Calculated properties

With HSE, we obtain for ordered Cs0.5K1.5S in P-4m2, #115 (remark: without LO-TO splitting) an ω_max(Γ) of 184 cm⁻¹. Calculations on MnIr3Al2 in P4/mmm with r²SCAN yield a magnitude of e²qQ/h at the Al site of 0.612 MHz and a highest-frequency Al NQR line of 0.184 MHz. With r²SCAN, we obtain for WRh6Pt2 in C2/m, #12 an ε′(633 nm) of -23 and an Im(ε) at 633 nm of 39. Calculations on Ba4SeSH4 in Cmmm with GGA-PBEsol yield a mean clamped-ion dielectric constant of 5.304 and a long-wavelength index of refraction (isotropic average) of 2.303. Calculations on SrNiC2 in Amm2 with r²SCAN + SOC (remark: The undoped crystal's own electrons and holes change the coefficient by 10 μV/K or more up to 10¹⁹ per cm³ at 300 K, up to 10²⁰ at 600 K and up to 10²¹ at 900 K, and the second set's often at heavier doping and lower temperature too. Those values, of which some even have their sign reversed, hang on the gap, and on giving electrons and holes the same relaxation time. r2SCAN usually makes a gap too narrow. HSE06 gives these bands a gap of 0.51 eV) yield an intrinsic S at T = 300 K (DOS scattering model) of 60 uV/K, an intrinsic S at T = 600 K (DOS scattering model) of -1 uV/K and an intrinsic S at T = 900 K (DOS scattering model) of -34 uV/K. With PET-OMAD-S (machine-learned potential), we obtain for HfNb3 in P4/mmm, #123 an atomic volume of 18.3 Å³ per atom. Calculations on LiTaO3 in Pnma with r²SCAN yield a ΔH_f of -2.92 eV per atom. Experimentally, LiTaO3 (rhombohedral, R3c) has a formation enthalpy of -1416 kJ/mol (powder, 298 K, oxide melt solution calorimetry with thermochemical cycle). With r²SCAN with HSE06 band edges, we obtain for Al on Mg's site in MgZrN2 in R-3m (in the growth that favours it most) (remark: further charges may be stable) an E_f(q = +1, E_F = E_VBM) of -0.50 eV and an E_f(q = 0, E_F = E_VBM) of 1.54 eV. Calculations on KTlAgCl6 in C2, #5 with r²SCAN+rVV10 yield an atomic volume of 28.7 Å³ per atom. With r²SCAN+rVV10, we obtain for Pmmn Cu3Al(100) grown on P-3m1 tantalum hemicarbide (10-10) a separation work of 4.15 J m⁻², a minimum atom–atom distance between film and substrate of 2.47 angstrom and a junction contact potential of 0.62 eV. With r²SCAN, we obtain for U3B2C4 in Immm, #71 a V_zz(B) of 1.05 ×10²¹ V/m², a B-site field-gradient asymmetry parameter of 0.16, a magnitude of e²qQ/h at the B site of 1.03 MHz, a highest-frequency B NQR line of 0.517 MHz, a V_zz(C) of -0.95 ×10²¹ V/m² and a C-site field-gradient asymmetry parameter of 0.10. Calculations on K17Fe5O16 in Cm, #8 with r²SCAN+U shifted to the HSE06 gap yield a refractive index at 589 nm at 5° to the c axis of 1.76, a b-axis refractive index at 589 nm of 1.77 and an index of refraction at 589 nm approximately perpendicular to the bc-plane of 1.78. Calculations on a 2D form of SbSeCl in R-3m, #166 (5 layers) with DFT-LDA (remark: doubtful) yield a surface IP of 6.46 eV. Calculations on TaTi2 in Fd-3m, #227 with MACE-MPA-0 (machine-learned potential) yield a lowest q = 0 optical phonon frequency ν_opt (minus sign if imaginary) of -78.85 cm⁻¹. With r²SCAN, we obtain for a neutral I-on-Te antisite defect (ITe) in Cs2TeCl4I2 in I4/mmm, #139 (36-atom cell) a net magnetic moment of the simulation cell (spin only) of 1 μB and a largest local magnetic moment (spin contribution) of 0.305 μB. Calculations on B4P2AsSb in P-4m2, #115 with r²SCAN+D4 (remark: doubtful: it includes the strain energy of another functional's geometry) yield a ΔH_f of -0.11 eV per atom. With r²SCAN, we obtain for VMnRuSi in F-43m, #216 a Si 3p orbital occupancy per atom of 2.9 and a mean energy of the filled silicon 3p states measured from the Fermi level of -4.71 eV. Calculations on CrRu5Si4 in P4/mmm, #123 with PBEsol+DMFT (remark: not the ground state) yield a highest long-lived on-site d-electron moment in the paramagnetic (PM) phase of 1.968 μB, a largest unscreened (instantaneous) d-shell local moment of 2.760 μB and a mass enhancement m*/m of 2.745. Calculations on YScO2 in R-3m, #166 with Meep, on r²SCAN yield a contrast for dense lines and spaces on the mask of 99.9 % and a best focus (BF) difference between two pitches on the photomask of 13.9 nm. Calculations on CaLaAl3O7 in Cmm2, #35 with r²SCAN yield a largest phonon frequency in the Brillouin zone of 947 cm⁻¹, a highest LO phonon frequency at Γ of 947 cm⁻¹, a first moment of the normalized phonon density of states of 416 cm⁻¹, a Debye characteristic temperature from the first moment of the phonon spectrum of 798 K, a largest phonon band gap of 53 cm⁻¹ and a ZPE of 77.4 meV/atom. Calculations on C14H8S2 in P21/c (at 2 GPa) with rVV10 yield an electron band mass of 1.71 mₑ. Calculations on W2MoSe6 in P3m1, #156 with r²SCAN and r²SCAN+rVV10 (remark: signs depend on the cell's orientation) yield a r33 Pockels coefficient of -0.14 pm/V, a r51 Pockels coefficient of 0.03 pm/V, a r13 Pockels coefficient of 0.02 pm/V and a r22 Pockels coefficient of 0.01 pm/V. With r²SCAN, we obtain for Sb5O6(PO4) in P212121, #19 an average longitudinal optical (LO) phonon energy of 44 meV. With PBEsol ΔSCF, we obtain for KGd(CO3)2 in C2/c, #15 a Stokes shift of Ce(III) luminescence of 0.28 eV.